ordered Mg0.5Zn0.5S0.5Se0.5 in #25 (+2.4% biaxial strain in the (010) plane, other dimensions held) was studied in GLLB-SC, where its average electron effective mass equals 0.22 m0.

Li2NiAlO4 in #74 was studied in r²SCAN+U, where its volumetric mass density equals 4.20 g/cm³ and its density of states at the Fermi level equals 0.259 per eV per atom.

SiSeS in #46 was studied in r2SCAN, where its average electron effective mass equals 1.11 m0.

Rb2NaAgBr6 in #87 was studied in r²SCAN+rVV10, where its magnetic moment per atom equals 0.00 μB/atom.

β-Ga2O3 in C2/m was studied in r²SCAN+rVV10, where its magnetic moment per atom equals 0.00 μB/atom.

Within PBEsol, hawleyite (CdS) (remark: doubtful) is found to have an isotropically averaged linear thermal expansion coefficient (TEC) at room temperature of 3.897 ppm/°C. As measured, CdS (P63mc) has a linear thermal expansion coefficient of 4.2 10⁻⁶/K (300 to 343 K).

FeNi3B2 in #42 was studied in r2SCAN, where its cell volume per atom equals 8.7 A^3/atom.

FeCoPt2 in #225 was studied in r2SCAN (remark: not the ground state), where its cell volume per atom equals 14.0 A^3/atom.

Co2TiTa2Te4 in P-3m1 was studied in r²SCAN+rVV10, harmonic, where its r2SCAN-calculated lowest optical vibrational frequency at Γ (minus sign for imaginary modes) equals 17 cm-1, its max. phonon frequency at q = 0 (r2SCAN, without NAC) equals 299 cm-1, its DFT (r2SCAN) frequency of the lowest-lying period-doubling lattice mode (imaginary taken as negative) equals 9 cm-1, its r2SCAN most negative phonon frequency (0 if no imaginary modes) equals 0 cm-1, its ω_max (r2SCAN) equals 301 cm-1 and its mean phonon wavenumber at the r²SCAN level equals 156 cm-1.

A15 V3Co was studied in PBEsol, where its lowest zone-centre optic mode frequency (negative when imaginary) equals 169.2 cm-1.

Within r2SCAN, TiVGe2 in #123 is found to have a basal-plane ρ_e-ph at room temperature of 108.7 μΩ·cm, a c-axis ρ_e-ph at room temperature of 69.03 μΩ·cm, an electron-phonon coupling constant λ of 0.882 and an electronic mean free path at room temperature of 1.732 nm.

Within r²SCAN+U, ZnNiMnF6 in #102 is found to have a formation energy per atom of -2.62 eV atom⁻¹.

Within HSEsol, KAu3Te2 in P-3m1 is found to have a calculated smallest valence-to-conduction band separation at the same k-point of 2.05 eV, a volumetric mass density of 7.62 g/cm³ and an energy above the convex hull of competing phases of 33 meV/atom.

Sr3SnSe4 in #160 (start: r²SCAN) was studied in G0W0 from r²SCAN, where its smallest direct quasiparticle gap from G0W0 on top of r2SCAN equals 1.68 eV and its E_g,dir − E_g (G0W0 on r2SCAN) equals 0.00 eV.

Within HSE06, SrCa2Si2O7 in #139 is found to have a calculated smallest valence-to-conduction band separation at the same k-point of 6.73 eV.

Within r²SCAN+rVV10, PbLa2S4 in Pnma is found to have a calculated band gap of 2.41 eV.

Within r2SCAN, Mn2BeP2 in #72 is found to have a calculated smallest valence-to-conduction band separation at the same k-point of 0.71 eV.

Within r2SCAN, Eu6Sn2NF in #225 is found to have a volumetric mass density of 7.58 g/cm³, an energy above the convex hull of competing phases of -20 meV/atom, an E_coh per atom of 3.93 eV atom⁻¹ and a density of states at the Fermi level of 0.38 per eV per atom.

A thin (001)-oriented layer of MgCuAl2 (about 11 Å thick, with Tl for the outermost Al) was studied in r²SCAN+D4, where its density of states within about 0.2 eV of the Fermi energy equals 0.419 states/eV per atom.

CdP2O6 in #162 was studied in PET-OMat-S (machine-learned potential), where its cell volume per atom equals 10.1 A^3/atom. Experiment gives CdP2O6 (C2/c) a volume of 13.41 Å³/atom (296 K, diffraction).

Fe4H in #121 (transition: Curie) was studied in PBE force theorem, where its Curie–Weiss temperature from the magnetic force theorem equals 2084 K, its magnon bandwidth from the magnetic force theorem equals 847 meV and its force-theorem spin wave stiffness coefficient equals 462 meV Å².

Within r2SCAN, LiMn2N2 in #7 is found to have a cell volume per atom of 10.2 A^3/atom.

Within r2SCAN, PaPt5 in #216 is found to have a cell volume per atom of 17.4 A^3/atom.

The (11-20) face of ordered In0.25Ga0.25Al0.5P in #160 (9.8 Å film) was studied in HSE06+D3(BJ), where its calculated band gap equals 1.68 eV.